ZrMoP (P4/nmm, No. 129); PBEsol, harmonic; ratio of upper to lower edge frequency of the lowest phonon band gap (PBEsol, 1 if no gap) 1.51; PBEsol zero-point energy 41.3 meV atom⁻¹; S_vib (298 K, PBEsol) 84.6 J/(mol K)
hcp Au (P6_3/mmc, No. 194); PBEsol, harmonic; ratio of upper to lower edge frequency of the lowest phonon band gap (PBEsol, 1 if no gap) 1; PBEsol zero-point energy 16.6 meV atom⁻¹; S_vib (298 K, PBEsol) 48.2 J/(mol K); vs measured: Au (Fm-3m): standard entropy 11.4 cal/(mol K) (298 K, third-law calorimetry)
MgSnO2F2 (Pmma, No. 51), element: Sn; PBEsol, harmonic; ratio of upper to lower edge frequency of the lowest phonon band gap (PBEsol, 1 if no gap) 1; PBEsol zero-point energy 62.4 meV atom⁻¹; S_vib (298 K, PBEsol) 117.6 J/(mol K); normalized first moment of the Sn partial phonon DOS (PBEsol) 209 cm-1; PBEsol ⟨F⟩ of Sn 420 N/m; PBEsol rms displacement of Sn along one axis at 0 K 0.0303 Å
YTa3N6 (P21/m); PBEsol, harmonic; ratio of upper to lower edge frequency of the lowest phonon band gap (PBEsol, 1 if no gap) 1; PBEsol zero-point energy 70.3 meV atom⁻¹; S_vib (298 K, PBEsol) 195 J/(mol K)
layered LiCoO2; PBEsol, harmonic; ratio of upper to lower edge frequency of the lowest phonon band gap (PBEsol, 1 if no gap) 1; PBEsol zero-point energy 76.3 meV atom⁻¹; S_vib (298 K, PBEsol) 54.0 J/(mol K); vs measured: standard entropy 52.44 J/(mol K) (298.15 K, adiabatic calorimetry)
La2Ga2Si (Cmcm, No. 63); PBEsol, harmonic; ratio of upper to lower edge frequency of the lowest phonon band gap (PBEsol, 1 if no gap) 1.1; PBEsol zero-point energy 26.8 meV atom⁻¹; S_vib (298 K, PBEsol) 188.5 J/(mol K)
La3ZnSn2 (Cmcm, No. 63), element: Zn; PBEsol, harmonic; ratio of upper to lower edge frequency of the lowest phonon band gap (PBEsol, 1 if no gap) 1; PBEsol zero-point energy 18.2 meV atom⁻¹; S_vib (298 K, PBEsol) 274.2 J/(mol K); normalized first moment of the Zn partial phonon DOS (PBEsol) 110 cm-1; PBEsol ⟨F⟩ of Zn 51 N/m; PBEsol rms displacement of Zn along one axis at 0 K 0.052 Å
Ni6Si2B (P-62m, No. 189); PBEsol, harmonic; ratio of upper to lower edge frequency of the lowest phonon band gap (PBEsol, 1 if no gap) 1.04; PBEsol zero-point energy 48.3 meV atom⁻¹; S_vib (298 K, PBEsol) 220.5 J/(mol K); C_V per unit volume at 298 K from PBEsol harmonic phonons 3.59 MJ/(m³·K)
Ga4SbAs3 (P-43m), element: Sb; PBEsol, harmonic; ratio of upper to lower edge frequency of the lowest phonon band gap (PBEsol, 1 if no gap) 1; PBEsol zero-point energy 30.9 meV atom⁻¹; S_vib (298 K, PBEsol) 278.4 J/(mol K); normalized first moment of the Sb partial phonon DOS (PBEsol) 137 cm-1; PBEsol ⟨F⟩ of Sb 173 N/m; PBEsol rms displacement of Sb along one axis at 0 K 0.038 Å
Sc3SeS2 (Immm); PBEsol, harmonic; ratio of upper to lower edge frequency of the lowest phonon band gap (PBEsol, 1 if no gap) 1; PBEsol zero-point energy 37.8 meV atom⁻¹; S_vib (298 K, PBEsol) 176.4 J/(mol K)
SmNiTl (P-62m, No. 189), element: Ni; PBEsol, harmonic; ratio of upper to lower edge frequency of the lowest phonon band gap (PBEsol, 1 if no gap) 1.11; PBEsol zero-point energy 19.3 meV atom⁻¹; S_vib (298 K, PBEsol) 133.2 J/(mol K); normalized first moment of the Ni partial phonon DOS (PBEsol) 131 cm-1; PBEsol ⟨F⟩ of Ni 62 N/m; PBEsol rms displacement of Ni along one axis at 0 K 0.0489 Å
Ta4N5 (I4/m, No. 87); PBEsol, harmonic; ratio of upper to lower edge frequency of the lowest phonon band gap (PBEsol, 1 if no gap) 1.6; PBEsol zero-point energy 69.8 meV atom⁻¹; S_vib (298 K, PBEsol) 178.2 J/(mol K)
Sc2MoO6 (P42/mnm); PBEsol, harmonic; ratio of upper to lower edge frequency of the lowest phonon band gap (PBEsol, 1 if no gap) 1.02; PBEsol zero-point energy 67.8 meV atom⁻¹; S_vib (298 K, PBEsol) 162.9 J/(mol K)
Nd2Co3Al9 (Cmcm, No. 63); PBEsol, harmonic; ratio of upper to lower edge frequency of the lowest phonon band gap (PBEsol, 1 if no gap) 1; PBEsol zero-point energy 43.2 meV atom⁻¹; S_vib (298 K, PBEsol) 357 J/(mol K)
IrIn2 (Fddd); PBEsol, harmonic; ratio of upper to lower edge frequency of the lowest phonon band gap (PBEsol, 1 if no gap) 1; PBEsol zero-point energy 20.7 meV atom⁻¹; S_vib (298 K, PBEsol) 129.6 J/(mol K)